| crystal | symmetry | case | method | remark | result | measured |
|---|---|---|---|---|---|---|
| orthorhombic BaNb2O6(010) on top of TiO2(101) [I41/amd] | - | - | r2SCAN+rVV10 with HSE06 band edges | - | valence-band edge of the film above that of the substrate -0.342 eV; conduction-band edge of the film above that of the substrate 0.407 eV | - |
| CoCrO4H2 | P-3m1 | - | r2SCAN+U | - | 1s orbital population per H atom (occupied states) 0.3; barycentre of the filled part of the H 1s band referenced to the valence band edge Ev -7.45 eV | - |
| LiHfIrGe | F-43m | - | DFT (LDA) | - | formation energy from the elements -0.81 eV per atom | - |
| Sm2Co3Ga9 | Cmcm | - | DFT-r2SCAN | - | shear elastic modulus 73.9 GPa; E-modulus 184 GPa; Poisson's ratio ν 0.24; D_calc 8.33 g/cm3; bulk modulus of elasticity 118 GPa; Ranganathan–Ostoja-Starzewski anisotropy index 0.07 | - |
| NaIn2PaBr8 | P2/m | - | r2SCAN+rVV10 | - | hole eff. mass (5° from ab-plane normal) 0.99 mₑ; effective hole mass along a direction 5° from the a axis 1.5 mₑ; mh* (∥ b) 2.1 mₑ | - |
| Na3TbY2Te6 | C2/m | - | r2SCAN+rVV10 | - | conduction-band effective mass along b 0.41 mₑ; effective mass of electrons along the crystallographic a axis 0.41 mₑ; electron effective mass perpendicular to the ab plane 0.63 mₑ | - |
| C9H7NS | P212121 | - | DFT-HSE06 | - | calculated direct band gap 3.73 eV; calculated Eg (with SOC) 3.73 eV | - |
| EuCdGeSe4 | Ama2 | - | r2SCANh | - | calculated direct band gap 1.10 eV | band gap 2.25 eV |
| Cs2LiIrBr6 | P-3m1 | - | r2SCAN+rVV10 | - | electron effective mass m* 1.30 mₑ | - |
| Ca2BiPdO6 | P21/c | - | DFT-r2SCAN | - | mean net atomic charge of Ca from Bader analysis 1.61 e; mean net atomic charge of Bi from Bader analysis 2.33 e; mean net atomic charge of Pd from Bader analysis 1.42 e; mean net atomic charge of O from Bader analysis -1.16 e | - |
| PtSn4-type IrSn4 | - | under uniaxial strain of +2% in the [001] direction, other dimensions fixed | vdW-DF2 | doubtful | mean density of states in a window of roughly ±0.2 eV centred on EF 0.417 states/eV per atom | - |
| IrIn6Bi2 | Amm2 | - | r2SCAN+rVV10 | - | bismuth electric field gradient (Vzz) 7.04 ×10²¹ V/m²; Bi quadrupolar coupling constant CQ (absolute value) 71.9 MHz; frequency of the uppermost Bi NQR line 11.8 MHz | - |
| Ag7NiAl8Te15I | P1 | (11-1)-oriented surface, spin polarisation off | DFT-r2SCAN | - | surface energy per unit area 0.29 J/m² | - |
| NiAs-type ZrTe | - | - | DFT-r2SCAN | - | elastic constant C11 130 GPa; elastic constant C12 69.9 GPa; elastic constant C13 78.6 GPa; elastic constant C33 201 GPa; elastic constant C44 112 GPa | - |
| K2Pd2CoS4 | Fmmm | - | MACE-MPA-0 (machine-learned potential) | - | G_VRH 7.51 GPa; E_VRH 19.77 GPa; Voigt-Reuss-Hill Poisson ratio ν_VRH 0.317; longitudinal sound velocity vl (polycrystalline) 2.780 km/s; shear sound speed (polycrystalline) 1.440 km/s; θD from the mean sound velocity 165.6 K | - |
| Fr2NaEuI6 | Fm-3m | - | r2SCAN+rVV10 | - | unsigned on-site spin magnetic moment (Eu, w/ SOC) 6.42 μB; total ms (with SOC) 6.12 μB per formula unit | - |
| LuAu2 | I4/mmm | - | DFT-r2SCAN | - | calculated band gap 0.00 eV | - |
| CoRu2Sb | P4/mmm | - | DFT-PBEsol | not the ground state | mean density of states in a window of roughly ±0.4 eV centred on EF 1.402 states/eV per atom; spin polarization ratio near the Fermi energy -33.76 %; highest spin magnetic moment among all atomic sites 1.238 μB | - |
| L12 VIr3 | - | Pt on the Ir site (Pt_{Ir}), 1 out of 24 | DFT-PBEsol | - | mean density of states in a window of roughly ±0.4 eV centred on EF 0.685 states/eV per atom | - |
| Nb4Pd4Pt3 | C2/m | - | DFT-r2SCAN | - | shortest Pd–Pt bond length 2.62 Å; shortest Nb–Pd bond length 2.73 Å; closest Nb–Nb contact distance 2.77 Å | - |
| YNiIr2Si2 | Imma | - | DFT-r2SCAN | - | optical dielectric constant (real part, 633 nm) 1.1; ε″(633 nm) 18 | - |
| ZrTa2C3 | Immm | (001)-oriented surface, terminated by half a layer of ZrC, with TaC beneath | DFT-r2SCAN | - | surface energy per unit area 2.45 J/m² | - |
| Sc3PtIn3Sn2 | P-62m | - | DFT-r2SCAN | - | worst-axis resistivity scaling figure of merit ρ0 × λ 28.6 ×10⁻¹⁶ Ω m² | - |
| K2SiO2(NH2)2 | P21/c | - | DFT-r2SCAN | - | mean Bader basin volume V_Bader of K 18.9 Å³; mean Bader basin volume V_Bader of Si 3.1 Å³; mean Bader basin volume V_Bader of O 18.1 Å³; mean Bader basin volume V_Bader of N 17.0 Å³; mean Bader basin volume V_Bader of H 3.4 Å³ | - |